When MgNi$_{2}$In (Fm$\bar{3}$m) is calculated with a learned potential, quasi-harmonic to first order, at constant pressure, on a structure that the potential relaxed and DFT didn't, the C$_{p}$ at 300 K (MLIP) is 96.0 J/(mol K).
When ScAlO$_{3}$ (Pbcn) is calculated with r2SCAN, quasi-harmonic to first order, at constant pressure, with the electrons' part, if any, the C$_{P}$ (r²SCAN, T = 300 K) is 87.5 J/(mol K).
We ran DFT-r2SCAN on MgTi$_{2}$O$_{2}$(PO$_{4}$)$_{2}$ (P2$_{1}$/c) and found that its isochoric molar heat capacity at 50 K is 22 J/(mol K), its isochoric molar heat capacity at 100 K is 84 J/(mol K), its isochoric molar heat capacity at 200 K is 184 J/(mol K), its isochoric molar heat capacity at 298 K is 244 J/(mol K), its isochoric molar heat capacity at 600 K is 324 J/(mol K) and its isochoric molar heat capacity at 1000 K is 354 J/(mol K).
We ran a learned potential, harmonic, at constant volume, on a structure that the potential relaxed and DFT didn't on Ta$_{3}$W$_{2}$B$_{5}$ (Cmcm) and found that its harmonic phonon heat capacity at 298 K calculated with a machine-learned potential is 186 J/(mol K).
When Y$_{5}$Pt$_{2}$Ag (I4/mcm) is calculated with DFT-r2SCAN, the energy above the hull (EAH) is 26 meV per atom, the cohesive energy per atom is 5.16 eV/atom, the N(E$_{F}$) is 0.87 per eV per atom, the band-structure Sommerfeld coefficient γ$_{band}$ is 16.40 mJ/(mol K²), the ρ is 7.72 g/cm3 and the ΔH$_{f}$ (incl. SOC) is -0.801 eV/atom.
We ran r2SCAN+rVV10 on SnSbTe$_{3}$ (P2$_{1}$/m) and found that its energy above the hull (EAH) is 8 meV per atom, its cohesive energy per atom is 2.93 eV/atom, its N(E$_{F}$) is 0.47 per eV per atom, its band-structure Sommerfeld coefficient γ$_{band}$ is 5.55 mJ/(mol K²), its ρ is 6.40 g/cm3 and its ΔH$_{f}$ (incl. SOC) is -0.169 eV/atom.
We ran DFT-r2SCAN on Y$_{8}$Co (P$\bar{6}$2m) and found that its energy above the hull (EAH) is 57 meV per atom, its cohesive energy per atom is 4.16 eV/atom, its N(E$_{F}$) is 0.68 per eV per atom, its band-structure Sommerfeld coefficient γ$_{band}$ is 14.40 mJ/(mol K²) and its ρ is 4.71 g/cm3.
We ran PBEsol+DMFT on paramontroseite VO2 (Pnma) (-1% uniaxial strain along [001]) and found that its Sommerfeld constant is 27.249 mJ/(mol K²).
We ran DFT-r2SCAN on Y4MgCu (F-43m) and found that its energy above the hull (EAH) is 7 meV per atom, its cohesive energy per atom is 3.79 eV/atom, its N(E$_{F}$) is 1.03 per eV per atom, its band-structure Sommerfeld coefficient γ$_{band}$ is 14.58 mJ/(mol K²) and its ρ is 4.43 g/cm3.
We ran r2SCAN+rVV10 on an amorphous solid of 70.1% TeO2, 24.9% WO3, 5.0% ZrO2 by moles (remark: a learned potential made the glass) and found that its vibrational entropy S$_{vib}$ at 300 K is 2.75 k_B per atom and its E$_{ZPE}$ is 66.0 meV per atom.
When LaGa2Al2 (I4/mmm) is calculated with DFT-r2SCAN, the energy above the hull (EAH) is 0.0 meV per atom, the cohesive energy per atom is 3.91 eV/atom, the N(E$_{F}$) is 0.45 per eV per atom, the band-structure Sommerfeld coefficient γ$_{band}$ is 5.30 mJ/(mol K²) and the ρ is 5.44 g/cm3.
We ran r2SCAN+U on CaCrO(AsO4) (C2/c) and found that its isochoric molar heat capacity at 50 K is 17.6 J/(mol K), its isochoric molar heat capacity at 100 K is 56.8 J/(mol K), its isochoric molar heat capacity at 200 K is 114.4 J/(mol K), its isochoric molar heat capacity at 298 K is 145.6 J/(mol K), its isochoric molar heat capacity at 600 K is 181.6 J/(mol K) and its isochoric molar heat capacity at 1000 K is 192.8 J/(mol K).
When YNiIn2 (Cmcm) is calculated with DFT-r2SCAN, the V(300 K) is 20.86 Å³ per atom, the density ρ at T = 300 K is 7.51 g/cm3, the static bulk modulus is 88 GPa, the volumetric elastic modulus at 0 K is 87 GPa, the volumetric elastic modulus at 300 K is 84 GPa and the heat capacity at constant pressure (T = 300 K) is 99.6 J/(mol K). Measurements on it find a volume of 20.52 Å³/atom (diffraction).
We ran r2SCAN+rVV10 on Tb6OsI10 (P-1) and found that its isochoric molar heat capacity at 50 K is 255 J/(mol K), its isochoric molar heat capacity at 100 K is 364 J/(mol K), its isochoric molar heat capacity at 200 K is 406 J/(mol K), its isochoric molar heat capacity at 298 K is 416 J/(mol K), its isochoric molar heat capacity at 600 K is 422 J/(mol K) and its isochoric molar heat capacity at 1000 K is 423 J/(mol K).
When Pd12Au6Sb (R-3) is calculated with DFT-r2SCAN, the energy above the hull (EAH) is 2 meV per atom, the cohesive energy per atom is 3.98 eV/atom, the N(E$_{F}$) is 0.58 per eV per atom, the band-structure Sommerfeld coefficient γ$_{band}$ is 26.2 mJ/(mol K²), the ρ is 14.15 g/cm3 and the ΔH$_{f}$ (incl. SOC) is -0.177 eV/atom.
When Lu$_{2}$Au$_{2}$Sn (P4$_{2}$/mnm) is calculated with DFT-r2SCAN, the energy above the hull (EAH) is 38 meV per atom, the cohesive energy per atom is 4.62 eV/atom, the N(E$_{F}$) is 0.26 per eV per atom, the band-structure Sommerfeld coefficient γ$_{band}$ is 3.05 mJ/(mol K²), the ρ is 13.01 g/cm3 and the ΔH$_{f}$ (incl. SOC) is -0.893 eV/atom.